{"formula": "rhombohedral NaTaO₃", "sg": "R-3c", "xc": "DD-r2SCANH with spin-orbit coupling", "calculated band gap [eV]": 4.87, "measured": "NaTaO3 (perovskite): band gap 4.0 eV (approximate value)"}
{"formula": "tetragonal MgCdZn₂Se₄", "sg": "I-42m", "case": "negative charge carriers (e⁻)", "xc": "r2SCAN+SOC", "Seebeck coefficient at 300 K (doping 1e+18 per cm³) [μV/K]": -253, "Seebeck coefficient at 300 K (doping 1e+19 per cm³) [μV/K]": -93, "Seebeck coefficient at 300 K (doping 1e+20 per cm³) [μV/K]": -25}
{"formula": "rhombohedral Sr₂CaZn₉", "sg": "R-3m", "xc": "DFT-r2SCAN", "permittivity at 633 nm (ε1)": -17, "permittivity at 633 nm (ε2)": 11}
{"formula": "orthorhombic BaFe₂Se₃", "sg": "Pmc2₁", "xc": "r2SCAN+rVV10", "energy above hull [meV/atom]": 0.0, "cohesive energy [eV/atom]": 4.45, "density [g/cm³]": 5.44}
{"formula": "CaBiO2Cl", "sg": "Cmcm", "xc": "DFT-r2SCAN", "volume [Å³ per atom]": 18.7}
{"formula": "La2PdInO6", "sg": "P21/c", "case": "neutral In vacancy, In-rich", "xc": "DFT-r2SCAN", "unrelaxed formation energy [eV]": 5.92, "change of net moment [μB]": 3}
{"formula": "demicheleite-(Cl) (BiSCl)", "sg": "Pnma", "xc": "SCAN", "formation energy [eV per atom]": -0.68, "measured": "formation enthalpy -208 kJ/mol (at 298 K, from decomposition pressures)"}
{"formula": "GaAs/Al₀.₅₆₂₅Ga₀.₄₃₇₅As₀.₆₂₅P₀.₃₇₅ heterostructure, strained to GaAs (001)", "xc": "HSE06+SOC", "electron barrier from the first layer into the second [eV]": 0.141, "hole barrier from the first layer into the second [eV]": 0.448, "calculated first layer's gap [eV]": 1.304, "calculated second layer's gap [eV]": 1.893}
{"formula": "Cu2FeSnS4", "sg": "I-42m", "xc": "DFT-r2SCAN", "elastic constant (C11) [GPa]": 101, "elastic constant (C12) [GPa]": 69.7, "elastic constant (C13) [GPa]": 62.4, "elastic constant (C33) [GPa]": 97.7, "elastic constant (C44) [GPa]": 39.8, "elastic constant (C66) [GPa]": 46.8}
{"formula": "rhombohedral H₄MnP₃NS₆", "sg": "R3", "xc": "DFT-HSE06", "formation energy [eV per atom]": -0.41}
{"formula": "monoclinic InVO₂(SeO₃)₂", "sg": "Pm", "case": "(1 1 0) face, outermost layer O, subsurface OSe, a half-occupied layer of O and InOSe and, on the other side, outermost layer a half-occupied layer of O, subsurface O, O, OSe, VO, In and O", "xc": "DFT-r2SCAN", "mean surface energy [J/m²]": 0.57, "mean tensile surface stress averaged over directions [N/m]": -0.1}
{"formula": "Y2FeC4", "sg": "Ibam", "xc": "DFT-r2SCAN", "highest mode slope [cm-1/GPa]": 3.8, "highest mode Gruneisen parameter": 0.43, "least Gruneisen parameter of modes from 50 cm-1": 0.17, "bulk modulus [GPa]": 147}
{"formula": "A15 Mo3Si", "sg": "Pm-3n", "case": "on the lattice of Ti3Si", "xc": "r2SCAN+rVV10", "density of states within about 0.2 eV of the Fermi level [states/eV per atom]": 0.499}
{"formula": "TiZn2Al5", "sg": "C2/m", "xc": "DFT-r2SCAN", "shortest distance from Al to its first shell of neighbours [Å]": 2.555, "longest distance from Al to its first shell of neighbours [Å]": 3.088}
{"formula": "monoclinic BaSrCa₂Se₄", "sg": "P2/m", "xc": "r2SCAN+rVV10", "rms displacement along one axis at 0 K (Ba) [Å]": 0.038, "rms displacement along one axis at 0 K (Sr) [Å]": 0.044, "rms displacement along one axis at 0 K (Ca) [Å]": 0.053, "rms displacement along one axis at 0 K (Se) [Å]": 0.044}
{"formula": "hexagonal W₄VN₅", "sg": "P-6m2", "xc": "WC", "density of states within about 0.2 eV of the Fermi level [states/eV per atom]": 0.451}
{"formula": "rhombohedral LiHoO₂", "sg": "R-3m", "xc": "DFT-PBEsol", "formation energy [eV per atom]": -2.80}
{"formula": "rhombohedral SrSn₂P₂", "sg": "R-3m", "xc": "DFT-HSE06", "formation energy [eV per atom]": -0.55}
{"formula": "ZnS(0001)A [P6₃mc] [4H polytype] on a La₂O₃(0001) [P-3m1] substrate", "xc": "r2SCAN+rVV10", "work of separation [J/m²]": 1.03, "shortest distance across [Å]": 1.99, "interface dipole [eV]": 1.76}
{"formula": "tetragonal Cu₂MgSnTe₄", "sg": "I-42m", "xc": "r2SCAN+rVV10", "calculated least direct gap slope with log volume [eV]": -2.18, "hydrostatic bulk modulus [GPa]": 49.9}
{"formula": "triclinic CaZrGeO₅", "sg": "P-1", "case": "Ge(Zr) defect, site at 0 0 0, multiplicity 1, Wyckoff letter a", "xc": "DFT-HSE06", "transition level above valence band (+1/0) [eV]": 0.91, "transition level below conduction band (+1/0) [eV]": 4.76}
{"formula": "tetragonal Ca₂Rh₃IrSb₄", "sg": "P-4m2", "xc": "DFT-r2SCAN", "magnetisation [T]": 0.011, "spin polarisation at Fermi level [%]": 15}
{"formula": "C3H9Cl3MnN2O2", "sg": "Pca21", "xc": "r2SCAN+U+rVV10 shifted to the HSE06 gap", "refractive index at 589 nm (along a)": 1.66, "refractive index at 589 nm (along b)": 1.68, "refractive index at 589 nm (along c)": 1.65}
{"formula": "tetragonal Sc₅Ge₃", "sg": "I4/mcm", "xc": "DFT-r2SCAN", "volume [Å³ per atom]": 20.2}
{"formula": "monoclinic H₂ICl₂", "sg": "C2/c", "xc": "DFT-HSE06", "calculated band gap with spin-orbit coupling [eV]": 0.00}
{"formula": "ZnSnSb₂(110) [I-42d] on a CdSe(110) [F-43m] substrate", "xc": "r2SCAN+rVV10", "work of separation [J/m²]": 1.05, "shortest distance across [Å]": 2.46, "interface dipole [eV]": -0.24}
{"formula": "orthorhombic Ba₃LaO₄", "sg": "Pmn2₁", "xc": "DFT-r2SCAN", "mean Bader charge (Ba) [e]": 1.30, "mean Bader charge (La) [e]": 1.96, "mean Bader charge (O) [e]": -1.46}
{"formula": "rhombohedral La₃YO₆", "sg": "R-3", "case": "(10-11) face, outermost layer a half-occupied layer of Y, subsurface O, from the bulk band edges", "xc": "DFT-HSE06", "surface ionization energy [eV]": 4.67}
{"formula": "cubic AlTa₇N₈", "sg": "Fm-3m", "xc": "DFT-r2SCAN", "formation energy [eV per atom]": -1.02}
{"formula": "monoclinic AsSe₂", "sg": "C2/m", "case": "negative charge carriers (e⁻)", "xc": "HSE06+SOC", "highest power factor over relaxation time (300 K) [×10¹⁰ W/(m K² s)]": 5.8, "highest power factor over relaxation time (600 K) [×10¹⁰ W/(m K² s)]": 19, "highest power factor over relaxation time (900 K) [×10¹⁰ W/(m K² s)]": 35}
{"formula": "monoclinic CaV₂O₆", "sg": "C2/c", "xc": "DFT-r2SCAN", "electron effective mass [electron masses]": 3.40}
{"formula": "trigonal GeSnS₂Te₂", "sg": "P-3m1", "xc": "DFT-r2SCAN", "remark": "doubtful: it includes the strain energy of another functional's geometry", "formation energy [eV per atom]": -0.20}